We ran DFT (r2SCAN) on AgYO₂ [P6₃/mmc, No. 194] and found that its a-axis lattice thermal conductivity at 300 K (r2SCAN, phonon BTE) is 14.86 W m-1 K-1, its b-axis lattice thermal conductivity at 300 K from the Boltzmann transport equation with r2SCAN is 14.86 W m-1 K-1, its lattice thermal conductivity κL in the c direction at 300 K from the phonon BTE with the r2SCAN functional is 26.52 W m-1 K-1, its phonon mean-free-path at a normalised accumulated thermal conductivity of 0.5 at 300 K (Peierls–Boltzmann equation, r²SCAN) is 88.5 nm, its mean κ_lat at 300 K with no phonon–isotope scattering (r2SCAN phonon BTE) is 18.94 W m-1 K-1 and its 4-phonon to total scattering rate ratio for heat-carrying modes (phonon BTE, r2SCAN, 300 K) is 18.5 %.
When HgCuTlCl₅ [C2/c, No. 15] is calculated with r2SCAN+U+rVV10, the cell volume per atom is 26.5 Å^3/atom.
When NiSc₆Ge₂ [P-62m, No. 189] is calculated with DFT (r2SCAN), the electronic density of states at the Fermi level N(EF) is 0.66 per eV per atom.
As measured, Ta (Im-3m) has a shear modulus of 69.2 GPa (bcc), a Young's modulus of 185 GPa (bcc, 293 K), a Poisson's ratio of 0.35 (bcc, soft annealed), a C11 of 267 GPa (bcc) and a C12 of 157.4 GPa (single crystal, 300 K). We ran vdW-DF2 on bcc Ta and found that its isotropic shear modulus is 55.2 GPa, its isotropic Young's modulus is 150 GPa, its isotropic Poisson ratio ν is 0.362, its C11 is 238 GPa, its C12 is 153 GPa and its C13 is 153 GPa.
We ran r2SCAN+rVV10 on AgK₅O₂Se [P4/mmm, No. 123] (uniaxial strain ε = +2% along [001]) (remark: doubtful) and found that its electron effective mass is 1.14 m₀.
We ran r2SCAN+rVV10 on InKFr₂Sb₂ [Ibam, No. 72] and found that its cell volume per atom is 42.9 Å^3/atom.
We ran HSEsol on corundum-type Nb₂Mg₄O₉ and found that its calculated Eg^dir is 5.39 eV.
When Al₂GeS [I-42d, No. 122] (T/K = 300) is calculated with DFT (r2SCAN), the phonon thermal conductivity is 17 W m-1 K-1, the isotopically pure lattice thermal conductivity is 17 W m-1 K-1, the κ_lat (grain size 100 nm) is 7.1 W m-1 K-1, the phonon thermal diffusivity is 10 mm²/s, the isochoric heat capacity per unit volume is 1.66 MJ/(m³ K) and the heat-capacity-weighted anharmonic phonon linewidth as a percentage of frequency is 0.71.
We ran DFT (r2SCAN) on Al₂GaSc₅ [I4/mcm, No. 140] and found that its optical reflectivity R at 450 nm is 43 %, its optical reflectivity R at 550 nm is 45 %, its optical reflectivity R at 633 nm is 50 % and its optical reflectivity R at 650 nm is 52 %.
When Mg₂AsH [R-3m, No. 166] is calculated with PBEsol+D3 (remark: doubtful: it includes the strain energy of another functional's geometry), the formation enthalpy is -0.36 eV atom⁻¹.
We ran DFT (r2SCAN) on TaYSr₂O₆ [Fm-3m, No. 225] and found that its energy above the convex hull is 67 meV atom⁻¹, its E_coh is 6.67 eV atom⁻¹, its density is 6.19 g/cc and its spin-orbit-corrected formation energy per atom is -3.402 eV atom⁻¹.
We ran DFT (r2SCAN) on the (100) surface of HfPd [Pm-3m] (ending in half a plane of Pd over Hf) and found that its γ_surf is 1.77 J m-2.
When a substitutional C impurity at the O site in beta-Mg₂P₂O₇ [C2/m, No. 12] (Wyckoff 2c, x = 0, y = 0, z = 0.5) is calculated with r2SCAN with HSE06 band edges, the (+2/+1) level's depth below the conduction band minimum is 6.37 eV, the (+1/0) level relative to the valence band maximum is 2.55 eV, the (+1/0) level's depth below the conduction band minimum is 4.95 eV, the (0/-1) level relative to the valence band maximum is 2.85 eV and the (0/-1) level's depth below the conduction band minimum is 4.65 eV.
We ran DFT (r2SCAN) on the (11-20) surface of Zn₂Cd₃Se₂Te₃ [R3m, No. 160] (thickness t = 8.7 Å) and found that its γ_surf is 0.29 J m-2.
When AuFe₄Mo [F-43m, No. 216] (+1% (001) biaxial strain) is calculated with DFT-PBEsol (remark: doubtful), the net magnetization is 1.05 Bohr magnetons per atom.
We ran DFT (r2SCAN) on Mg2Ni3Rh [P63/mmc] and found that its Ni 3d PDOS at EF (states/eV/Ni atom) is 0.62 and its Rh 4d PDOS at EF (states/eV/Rh atom) is 0.56.
When Al₃Mo [C2/m, No. 12] is calculated with DFT (r2SCAN) (remark: metallic, and in good metals electrons carry most of the heat), the Pugh's ratio B/G is 1.37, the longitudinal sound velocity is 7.70 km s⁻¹, the vt is 4.68 km s⁻¹, the mean acoustic wave velocity is 5.17 km s⁻¹, the θD is 625 K and the κ_min is 1.6 W m-1 K-1.
We ran DFT (r2SCAN) on Al₄IrCa [Pmma, No. 51] and found that its imaginary dielectric function ε2 (interband only) at 0.5 eV is 25, its imaginary dielectric function ε2 (interband only) at 0.75 eV is 14, its imaginary dielectric function ε2 (interband only) at 1 eV is 11, its imaginary dielectric function ε2 (interband only) at 1.25 eV is 9.4, its imaginary dielectric function ε2 (interband only) at 1.5 eV is 12 and its imaginary dielectric function ε2 (interband only) at 2 eV is 28.
We ran r2SCAN+SOC on Sb₈Se₉S₃ [P-1, No. 2] (remark: The undoped crystal's own electrons and holes change the coefficient by 10 μV/K or more up to 10¹⁸ per cm³ at 900 K, and the second set's often at heavier doping and lower temperature too. Those values hang on the gap, and on giving electrons and holes the same relaxation time. r2SCAN usually makes a gap too narrow. In the DFT code and without spin-orbit coupling, HSE06 gives these bands a gap of 1.48 eV) and found that its Seebeck coefficient at zero doping and T = 600 K is -527 μV K⁻¹ and its Seebeck coefficient at zero doping and T = 900 K is -399 μV K⁻¹.
We ran DFT (r2SCAN) on In₉Co₂Ba [P6/mmm, No. 191] and found that its imaginary dielectric function ε2 (interband only) at 3 eV is 19 and its imaginary dielectric function ε2 (interband only) at 5 eV is 5.4.
When SnIn₂PtBa [I4mm, No. 107] is calculated with DFT (r2SCAN), the modulus of rigidity (G) is 25.4 GPa, the Young's modulus E is 67.0 GPa, the Poisson's ratio is 0.32, the density is 8.35 g/cc, the bulk modulus (K) is 61.5 GPa and the A^U is 0.22.
When RuBiS [P2₁/c, No. 14] is calculated with DFT (r2SCAN), the orientationally averaged static dielectric constant ε(0) is 36.2, the average polar phonon energy is 28 meV and the mean phonon energy is 25 meV.
When LiSb₃O₈ [P2₁/c, No. 14] is calculated with DFT (r2SCAN), the average Bader volume per Li atom is 3.0 Å³, the average Bader volume per Sb atom is 9.0 Å³ and the average Bader volume per O atom is 13.2 Å³.
We ran DFT (r2SCAN) on AlMoV₂ [P4/mmm, No. 123] and found that its V 3d PDOS at EF (states/eV/V atom) is 0.89, its Mo 4d PDOS at EF (states/eV/Mo atom) is 0.27 and its Al 3p PDOS at EF (states/eV/Al atom) is 0.085.
We ran DFT-PBEsol on Cd substituting for Zr in ZrO2 [Pca21] (25% Cd) and found that its total spin moment ms of the cell is 2 μB and its max. atomic spin moment ms is 0.465 μB.
We ran r2SCAN+U+rVV10 on (H3O)2LiTiF6 [C2/m] and found that its nearest-neighbour O–H distance is 1.03 Å, its nearest-neighbour H–F distance is 1.42 Å, its nearest-neighbour Ti–F distance is 1.91 Å and its nearest-neighbour Li–F distance is 1.95 Å.
We ran hybrid DFT (HSE06) on a substitutional Te impurity at the I site in PbIBr [Pnma, No. 62] (remark: further charges may be stable) and found that its (+3/+1) level relative to the valence band maximum is 1.08 eV, its (+3/+1) level's depth below the conduction band minimum is 2.18 eV, its (+1/-1) level relative to the valence band maximum is 1.13 eV and its (+1/-1) level's depth below the conduction band minimum is 2.12 eV.
When spinel Fe₂ZnO₄ is calculated with r2SCAN+U (remark: the highest of several; with HSE06's ε∞), the ωLO(q → 0) is 641 1/cm.
We ran r2SCAN+U on brownmillerite-type GaMnCa₂O₅ [Pnma, No. 62] and found that its saturation magnetization is 0.42 T and its DOS spin polarization at EF is 100 %.
We ran r2SCAN+rVV10 and r2SCAN on Au₂O₇Se₂ [Pba2, No. 32] and found that its single-crystal elastic constant C11 is 73.3 GPa, its single-crystal elastic constant C12 is 47.2 GPa, its single-crystal elastic constant C13 is 16.0 GPa, its single-crystal elastic constant C22 is 133 GPa, its single-crystal elastic constant C23 is 34.7 GPa and its single-crystal elastic constant C33 is 48.0 GPa.
When AuRhTa₂ [P4/mmm, No. 123] is calculated with DFT (r2SCAN), the resistivity–mean free path product along the worst axis is 11.3 ×10⁻¹⁶ Ω m².
We ran r2SCAN+rVV10 with HSE06 band edges on a substitutional As impurity at the Se site in CuP₂Se [Pbca, No. 61] (in the growth limit that most favours this defect) and found that its formation energy at the VBM for charge state +1 is 1.66 eV, its formation energy at the VBM for charge state 0 is 1.06 eV and its formation energy at the VBM for charge state -1 is 1.77 eV.